Calculated properties

Al1 Rh7 (space group Fm-3m, No. 225) (-1.5% biaxial strain in the (001) plane) was studied in PET-MAD-S 1.6 (machine-learned potential), where its volume equals 13.4 Å^3/atom. Within TM, TiCrRu5Ir (space group Amm2) (at 12 GPa) is found to have a volume of 13.1 Å^3/atom. Within PET-OMAD-S (machine-learned potential), SrAlSn3 (space group I4mm) (remark: doubtful: this method may have relaxed the cell to another structure than the given one) is found to have a volume of 27.9 Å^3/atom. alpha-MoB was studied in optPBE-vdW, where its volume equals 10.5 Å^3/atom. In the lab, MoB (I41/amd) shows a volume of 10.23 Å³/atom (diffraction).